DFT results

## Pm-3m ZrRu(100) on P4/nmm WO3(001)
r2SCAN+rVV10 results
remark: this method failed a lab check: work of separation
work of separation (WoS): 2.99 J m-2

## monoclinic ZrHf2S2Se4 (space group C2/m)
HSE06 hybrid DFT results
calculated lowest direct bandgap: 1.408 eV
directional harmonic mean hole mass ⟨1/mh*⟩⁻¹: 0.290 m₀

## rhombohedral SrAu2Zn (space group R-3m)
r2SCAN meta-GGA results
lightness in the CIE L*a*b* color space: 85
a* value: 1
CIELAB b* (+ yellow, − blue): 5
chroma (C*ab): 6

## La3YO6 (space group Ia-3)
r2SCAN with HSE06 band edges results
Fermi-level limit for hole doping measured upward from the top of the valence band: 0.64 eV
EC − EF at the n-type dopability limit: -0.21 eV

## SrCrF4 (space group I4/mcm)
DFT (HSE06) results
Eg (HSE06 starting point for G₀W₀): 4.31 eV

## delta-aluminum oxyhydroxide (space group Pmn21)
B3LYP results
V/N: 7.3 Å³ per atom
expt.: volume = 7.05 Å³/atom (diffraction)

## Ca5Bi2O2 (space group P4/mmm)
r2SCAN meta-GGA results
strong-absorption edge at α = 10 × 10⁴ cm⁻¹: 1.860 eV
R(589 nm): 28.95 %
index of refraction at 589 nm: 3.186
imaginary refractive index (589 nm): 0.644
index of refraction at 193 nm: 1.332
imaginary refractive index (193 nm): 1.615

## Au2Ti6N5 (space group R-3m)
r2SCAN meta-GGA results
formation enthalpy: -1.58 eV atom⁻¹

## tetragonal CaCuTeF (space group P4/nmm)
HSE06 hybrid DFT results
formation enthalpy: -2.04 eV atom⁻¹

## cubic Ag3CrO4F (space group P-43m), n-type conduction
HSE06 with spin–orbit coupling results
thermopower at 300 K for a doping level of 1e+18 cm⁻³: -669 μV K⁻¹
thermopower at 300 K for a doping level of 1e+19 cm⁻³: -471 μV K⁻¹
thermopower at 300 K for a doping level of 1e+20 cm⁻³: -276 μV K⁻¹
thermopower at 300 K for a doping level of 1e+21 cm⁻³: -110 μV K⁻¹

## Ti5MnSb2 (space group I4/mcm)
r2SCAN meta-GGA results
saturation magnetization: 0.11 T
Fermi-level spin polarization: 23 %

## fcc Ag (100)/trigonal La2O2S (0001)
r2SCAN+rVV10 with HSE06 band edges results
remark: this method failed a lab check: a barrier's change between two metals on one substrate
n-SBH: 1.81 eV
p-SBH: 2.27 eV